According to DFT-r2SCAN, orthorhombic FeTiGe (Pnma) (without spin polarization) has a volume of 13.7 Å³/atom.

At the DFT-r2SCAN level, hexagonal PbAgYb (P-6m2) shows a volume of 25.0 Å³/atom.

In the lab, Au (Fm-3m) at ambient pressure shows a volume of 16.96 Å³/atom (diffraction). At the EAM (force field) level, Au (pressure: 2 GPa) shows a volume of 16.8 Å³/atom.

Experiment gives Th2SbN2 (I4/mmm) a volume of 22.25 Å³/atom (diffraction). According to DFT-PBE, Th2SbN2 (Cmce) has a volume of 23.3 Å³/atom.

At the r2SCAN+U level, triclinic V4Mn2O13 (P-1) shows a volume of 14.4 Å³/atom.

At the r2SCAN+rVV10 level, trigonal SnZr2S6 (P-31m) shows a volume of 23.2 Å³/atom.

When LiAsSe2 (Cc) is measured, the volume is 21.74 Å³/atom (100 K, diffraction). According to r2SCAN+rVV10, LiAsSe2 (Cc) has a volume of 22.0 Å³/atom.

According to DFT-PBE, tetragonal Rh2CoNb5 (P-4m2) has a volume of 16.3 Å³/atom.

In experiments on SiSe2 (Ibam), the volume is 28.28 Å³/atom (diffraction). At the DFT-PBEsol level, tetragonal SiSe2 (P41212) shows a volume of 25.2 Å³/atom.

According to r2SCAN+U, monoclinic Pd4Mn2NaO12 (P2/m) has a volume of 13.9 Å³/atom.

Experimentally, In2HgSe4 (I-4) has a volume of 28.00 Å³/atom (diffraction). At the DFT-r2SCAN level, defect chalcopyrite In2HgSe4 shows a volume of 29.4 Å³/atom.

According to DFT-r2SCAN, ZnTiV2O8 (C2/m) has a volume of 12.1 Å³/atom.